Simulation summary

r2SCAN predicts that NiRh6Ir2 in P-1, triclinic has a Fermi-level density of states of 1.30 per eV per atom.
HSE06 predicts that the XPS Sr 3d5/2 signal of antiperovskite Sr3GeO in Pnma, orthorhombic has an E_B referred to the valence-band maximum (VBM) of 132.34 eV.
PBEsol gives Mg5Ni in P4/mmm a lowest zone-center optical phonon frequency (negative if imaginary) of 92.92 1/cm.
r2SCAN predicts that Ag2In2GeS6 in Cc, monoclinic has a F_vib(50 K) of 33 meV atom⁻¹, a F_vib(100 K) of 28 meV atom⁻¹, a F_vib(200 K) of 6 meV atom⁻¹, a F_vib(298 K) of -26 meV atom⁻¹, a F_vib(600 K) of -167 meV atom⁻¹ and a F_vib(1000 K) of -413 meV atom⁻¹.
a hybrid's calculation of manganese's light (HSE06 ΔSCF on r²SCAN+U's structure, scaled to measurement) predicts that LuCuMg3S5 in Cmcm, orthorhombic (ion: Mn2+) has a Mn²⁺ emission energy of 1.77 eV.
PBEsol gives LiGaF4 in Cmmm, orthorhombic an incompressibility of 59 GPa.
HSE06 gives Hf2ZrN2 in R3m, rhombohedral a density of states N(E) averaged over approximately E_F ± 0.2 eV of 0.216 states/eV per atom.
r2SCAN predicts that Sc6GeC2S3 in C2/m has an ω_p of 2.12 eV, a √⟨v_F²⟩ of 4.95 ×10⁵ m/s, a bulk resistivity × electron mean free path of 55.9 ×10⁻¹⁶ Ω m², a min. plasma freq. of 1.87 eV, a max. plasma freq. of 2.47 eV and a figure of merit ρλ along the optimal transport axis of 38.3 ×10⁻¹⁶ Ω m².
r2SCAN gives chalcopyrite GaAlN2 a cell volume per atom of 10.9 Å3/atom.
r²SCAN+U+rVV10 gives FeBr3 in R-3 (at 600 K) a median mean free path of heat-carrying phonons of 9.2 nm, a median v_g of heat-carrying phonons of 1.7 km s⁻¹ and a thermal-conductivity-weighted median phonon lifetime of 4.8 ps.
r2SCAN predicts that TbTaO4 in P2/c has an elastic stiffness C11 of 324 GPa, an elastic stiffness C12 of 101 GPa, an elastic stiffness C13 of 131 GPa, an elastic stiffness C22 of 213 GPa, an elastic stiffness C23 of 101 GPa and an elastic stiffness C33 of 329 GPa.
r2SCAN gives MnZrS3 in P21/m, monoclinic (at a temperature of 600 K) a frequency at 50% cumulative lattice thermal conductivity for 100 nm grains of 74 1/cm and a frequency at 90% cumulative lattice thermal conductivity for 100 nm grains of 198 1/cm.
GAM gives the (100) surface plane of Ta6VFe in I4/mmm, tetragonal (11.2 Å slab) (remark: doubtful: it includes the strain energy of another functional's geometry) a γ_surf of 3.08 J m-2.
r2SCAN predicts that Rh3Pt2Cu in C2/m has a cell volume per atom of 14.0 Å3/atom.
r2SCAN predicts that YBO3 in Cmcm has a m_h* along c of 1.4 mₑ, a hole effective mass along [010] of 4.3 mₑ and an a-axis hole effective mass of 12 mₑ.
HSE06 gives C10H13O11Pr in P-1, triclinic (remark: 4f levels left out) a theoretical VBM–CBM gap of 4.30 eV.
r²SCAN+U gives NiGe2O5 in Cm, monoclinic a net magnetic moment μ of 0.00 μ_B/atom.
r²SCAN + spin-orbit coupling gives DyP in Fm-3m (remark: The undoped crystal's own electrons and holes change the coefficient by 10 μV/K or more up to 10²⁰ per cm³ at 300 K, up to 10²¹ at 600 K and up to 10²¹ at 900 K, and the second set's often at heavier doping and lower temperature too. Those values, of which some even have their sign reversed, hang on the overlap, and on giving electrons and holes the same relaxation time. r2SCAN can close a real gap. In the DFT code and without spin-orbit coupling, HSE06 gives these bands no gap) a thermopower S (undoped, T = 300 K) of -4 uV/K, a thermopower S (undoped, T = 600 K) of -9 uV/K and a thermopower S (undoped, T = 900 K) of -12 uV/K.
PBEsol gives a neutral Pt vacancy (next to 2 Si) in Y2Pt5Si2 in P4/mmm (36-atom cell, from the pure elements) a defect formation enthalpy ΔH_f of 1.86 eV.
r2SCAN predicts that La4IrIn2 in C2/m, monoclinic has a Fermi-level density of states of 1.02 per eV per atom.
r²SCAN+rVV10 with HSE06 band edges gives Nb at the Zr position in Ruddlesden-Popper Ba2ZrS4 (optimal growth conditions for forming the defect) (remark: further charges may be stable; The perfect crystal gains by a distortion that a defect or a carrier set off in another calculation, so it is probably unstable at 0 K, and these numbers are for the undistorted form) a formation energy (E_F = E_g/2) of -0.22 eV.
r2SCAN gives dolomite (CaMg(CO3)2) a frequency-pressure slope of the highest phonon mode of 5.4 cm-1/GPa, a mode gamma of the highest-energy phonon of 0.35, a smallest Gruneisen parameter of phonon modes at 50 cm-1 and above of -1.1 and a K of 95 GPa. As measured, CaMg(CO3)2 (R-3) has a bulk modulus of 94.9 GPa (dolomite, isotropic polycrystal average).
HSE06 gives P substituting for O (2-fold site) in α-V2O5 in Pmmn (5% P) (remark: doubtful) a theoretical maximum gap around the Fermi energy of 0.544 eV and a theoretical E_LUMO − E_HOMO of 0.544 eV. In experiments on undoped V2O5 (layered bulk V2O5, Pmmn), the optical gap is 2.35 eV (optical measurement from earlier literature).
r²SCAN+rVV10 gives Ag3NbSe4 in P-43m, cubic a F_vib(50 K) of 24 meV atom⁻¹, a F_vib(100 K) of 17 meV atom⁻¹, a F_vib(200 K) of -9 meV atom⁻¹, a F_vib(298 K) of -47 meV atom⁻¹, a F_vib(600 K) of -205 meV atom⁻¹ and a F_vib(1000 K) of -475 meV atom⁻¹.
r2SCAN predicts that TiRhPtSn in I-4m2 has a ΔH_f of -0.73 eV per atom.
PBEsol predicts that BeCd5Te6 in P3m1, trigonal ((11-20)-plane biaxial strain: +2.4%) has a cell volume per atom of 32.7 Å3/atom.
r2SCAN predicts that tetragonal BaMoO4 has a polycrystalline shear modulus G of 25.5 GPa, an isotropic Young's modulus of 67.4 GPa, a Poisson coefficient ν in the isotropic approximation of 0.322, a c11 of 97.0 GPa, a c12 of 55.8 GPa and a c13 of 44.9 GPa.
HSE06 gives the (11-20) surface of IrRhCoNi in R3m (3.9 Å film) (remark: doubtful) a work function Φ of 4.40 eV.
HSE06 predicts that KNaCa2Cl2Br4 in Amm2, orthorhombic has a cell volume per atom of 30.1 Å3/atom.
r2SCAN predicts that CaPtO3 in R-3, rhombohedral has an energy spacing of the two uppermost valence bands of 0.13 eV.
r2SCAN predicts that Mg31ZnO32 in Pm-3m, cubic (at a temperature of 300 K) has a phonon frequency below which 50% of the heat is carried of 72 1/cm and a phonon frequency below which 90% of the heat is carried of 351 1/cm.
r2SCAN gives RuRh5Al6 in Immm, orthorhombic a V_zz at the Ru nucleus of -1.49 ×10²¹ V/m², an electric field gradient asymmetry η at the ruthenium nucleus of 0.46, an abs(C_Q) for Ru of 16.6 MHz and a highest NQR transition frequency for Ru of 4.79 MHz.